We ran PBEsol on beta1-NiZn (P4/mmm) and found that its lowest optical phonon frequency at Γ (imaginary shown as negative) is 224.8 cm⁻¹, its directionally averaged linear coefficient of thermal expansion (CTE) at room temperature is 12.94 ppm/K, its Grüneisen γ(300 K) is 1.974, its C$_{p}$ at room temperature is 48.08 J/(mol K) and its entropy (298.15 K) is 60.78 J/(mol K).
We ran PET-OMAD-S (machine-learned potential) on alpha-BeO and found that its lowest optical phonon frequency at Γ (imaginary shown as negative) is 299.5 cm⁻¹, its directionally averaged linear coefficient of thermal expansion (CTE) at room temperature is 5.045 ppm/K, its linear thermal expansion coefficient perpendicular to the c axis at room temperature is 5.854 ppm/K, its c-axis coefficient of thermal expansion (CTE) at room temperature is 3.426 ppm/K, its Grüneisen γ(300 K) is 0.995 and its C$_{p}$ at room temperature is 26.50 J/(mol K). As measured, BeO (P63mc) has a linear thermal expansion coefficient of 7.5 10⁻⁶/K (substrate ceramic), a linear thermal expansion coefficient of 7.8 10⁻⁶/K (in the basal plane, 301 to 747 K), a linear thermal expansion coefficient of 6.3 10⁻⁶/K (along c, 301 to 525 K), a Grüneisen parameter of 1.27 and a heat capacity of 6.11 cal/(mol K) (α, 298 K).
When cubic BaF$_{2}$ (under 8 GPa) is calculated with PBEsol, the lowest optical phonon frequency at Γ (imaginary shown as negative) is 235.0 cm⁻¹, the directionally averaged linear coefficient of thermal expansion (CTE) at room temperature is 9.344 ppm/K, the Grüneisen γ(300 K) is 1.284, the C$_{p}$ at room temperature is 68.49 J/(mol K) and the entropy (298.15 K) is 85.17 J/(mol K). Experimentally, BaF2 (Fm-3m) at ambient pressure has a standard entropy of 23.03 cal/(mol K) (298 K). Experimentally, BaF2 (fluorite, Fm-3m) at ambient pressure has a Grüneisen parameter of 1.57 (thermal expansion data) and a heat capacity of 71.21 J/(mol K) (298 K).
We ran PET-OMAD-S (machine-learned potential) on nickeline (NiAs) (P63/mmc) and found that its lowest optical phonon frequency at Γ (imaginary shown as negative) is 130.8 cm⁻¹, its directionally averaged linear coefficient of thermal expansion (CTE) at room temperature is 13.03 ppm/K, its linear thermal expansion coefficient perpendicular to the c axis at room temperature is 10.14 ppm/K, its c-axis coefficient of thermal expansion (CTE) at room temperature is 18.79 ppm/K, its Grüneisen γ(300 K) is 1.997 and its C$_{p}$ at room temperature is 48.20 J/(mol K).
When MgAgBi (No. 216) is calculated with PBEsol, the lowest optical phonon frequency at Γ (imaginary shown as negative) is 118.0 cm⁻¹, the directionally averaged linear coefficient of thermal expansion (CTE) at room temperature is 16.83 ppm/K, the Grüneisen γ(300 K) is 1.807, the C$_{p}$ at room temperature is 75.12 J/(mol K) and the entropy (298.15 K) is 131.04 J/(mol K).
When Be (P63/mmc) (at 3 GPa) is calculated with PET-OMAD-S (machine-learned potential), the lowest optical phonon frequency at Γ (imaginary shown as negative) is 476.9 cm⁻¹, the directionally averaged linear coefficient of thermal expansion (CTE) at room temperature is 9.892 ppm/K, the linear thermal expansion coefficient perpendicular to the c axis at room temperature is 10.61 ppm/K, the c-axis coefficient of thermal expansion (CTE) at room temperature is 8.463 ppm/K, the Grüneisen γ(300 K) is 1.190 and the C$_{p}$ at room temperature is 15.42 J/(mol K). In the lab, Be (A3, P63/mmc) at ambient pressure shows a linear thermal expansion coefficient of 11 10⁻⁶/K (single crystal, along c). In the lab, Be (P63/mmc) at ambient pressure shows a Grüneisen parameter of 1.2 (295 K, experimental ambient value of the thermodynamic parameter). In the lab, Be (hcp, P63/mmc) at ambient pressure shows a linear thermal expansion coefficient of 11.4 10⁻⁶/K, a linear thermal expansion coefficient of 12.3 10⁻⁶/K (in the basal plane, 293 K) and a heat capacity of 16.5 J/(mol K) (303 K).
We ran PBEsol on LuNbO$_{4}$ (No. 141) and found that its lowest optical phonon frequency at Γ (imaginary shown as negative) is 73.87 cm⁻¹, its orientationally averaged electronic relative permittivity ε$_{r}$,∞ is 4.206, its directionally averaged linear coefficient of thermal expansion (CTE) at room temperature is 3.571 ppm/K, its Grüneisen γ(300 K) is 0.657, its C$_{p}$ at room temperature is 116.76 J/(mol K) and its entropy (298.15 K) is 141.00 J/(mol K).
When HfTi2N3 (I4/mmm) is calculated with PBEsol, the lowest optical phonon frequency at Γ (imaginary shown as negative) is 162.6 cm⁻¹, the directionally averaged linear coefficient of thermal expansion (CTE) at room temperature is 6.308 ppm/K, the Grüneisen γ(300 K) is 1.726, the C$_{p}$ at room temperature is 115.56 J/(mol K) and the entropy (298.15 K) is 107.88 J/(mol K).
When fluorite CdF2 (Fm-3m) is calculated with LDA, the lowest optical phonon frequency at Γ (imaginary shown as negative) is 239.3 cm⁻¹, the directionally averaged linear coefficient of thermal expansion (CTE) at room temperature is 15.36 ppm/K, the Grüneisen γ(300 K) is 1.984, the C$_{p}$ at room temperature is 68.31 J/(mol K) and the entropy (298.15 K) is 79.71 J/(mol K). Measurements on it find a linear thermal expansion coefficient of 21.3 10⁻⁶/K (295 K, X-ray diffraction), a Grüneisen parameter of 2.45, a heat capacity of 66 J/(mol K) (298 K) and a standard entropy of 77.4 J/(mol K) (single crystal, 298 K).
We ran PBEsol on BaZn$_{2}$Si$_{2}$ (No. 139) and found that its lowest optical phonon frequency at Γ (imaginary shown as negative) is 74.87 cm⁻¹, its directionally averaged linear coefficient of thermal expansion (CTE) at room temperature is 14.29 ppm/K, its Grüneisen γ(300 K) is 1.543, its C$_{p}$ at room temperature is 119.55 J/(mol K) and its entropy (298.15 K) is 169.70 J/(mol K).
When CdZrO3 (R-3) is calculated with PBEsol, the lowest optical phonon frequency at Γ (imaginary shown as negative) is 110.0 cm⁻¹, the orientationally averaged electronic relative permittivity ε$_{r}$,∞ is 4.892, the directionally averaged linear coefficient of thermal expansion (CTE) at room temperature is 7.611 ppm/K, the Grüneisen γ(300 K) is 1.277, the C$_{p}$ at room temperature is 101.95 J/(mol K) and the entropy (298.15 K) is 111.70 J/(mol K).
We ran PET-OMAD-S (machine-learned potential) on Na$_{2}$AuSn (No. 216) and found that its lowest optical phonon frequency at Γ (imaginary shown as negative) is 69.18 cm⁻¹, its directionally averaged linear coefficient of thermal expansion (CTE) at room temperature is 36.56 ppm/K, its Grüneisen γ(300 K) is 2.505, its C$_{p}$ at room temperature is 104.16 J/(mol K) and its entropy (298.15 K) is 175.36 J/(mol K).
We ran PET-OMAD-S (machine-learned potential) on AgBiTe$_{2}$ (No. 166) and found that its lowest optical phonon frequency at Γ (imaginary shown as negative) is 65.16 cm⁻¹, its directionally averaged linear coefficient of thermal expansion (CTE) at room temperature is 23.56 ppm/K, its Grüneisen γ(300 K) is 2.438, its C$_{p}$ at room temperature is 103.64 J/(mol K) and its entropy (298.15 K) is 208.88 J/(mol K). In experiments on AgBiTe2 (phase not stated), the linear thermal expansion coefficient is 20 10⁻⁶/K (above 120 C, intermediate phase).
We ran PET-OMAD-S (machine-learned potential) on HfNi$_{2}$Si$_{2}$ (No. 139) and found that its lowest optical phonon frequency at Γ (imaginary shown as negative) is 141.9 cm⁻¹, its directionally averaged linear coefficient of thermal expansion (CTE) at room temperature is 12.73 ppm/K, its Grüneisen γ(300 K) is 2.448, its C$_{p}$ at room temperature is 112.05 J/(mol K) and its entropy (298.15 K) is 134.35 J/(mol K).
We ran PBEsol on MgTiS3 (R-3) and found that its lowest optical phonon frequency at Γ (imaginary shown as negative) is 94.96 cm⁻¹, its directionally averaged linear coefficient of thermal expansion (CTE) at room temperature is 11.55 ppm/K, its Grüneisen γ(300 K) is 1.372, its C$_{p}$ at room temperature is 113.95 J/(mol K) and its entropy (298.15 K) is 136.90 J/(mol K).
When Heusler YCu$_{2}$In is calculated with PBEsol, the lowest optical phonon frequency at Γ (imaginary shown as negative) is 107.6 cm⁻¹, the directionally averaged linear coefficient of thermal expansion (CTE) at room temperature is 15.88 ppm/K, the Grüneisen γ(300 K) is 2.007, the C$_{p}$ at room temperature is 100.28 J/(mol K) and the entropy (298.15 K) is 160.36 J/(mol K).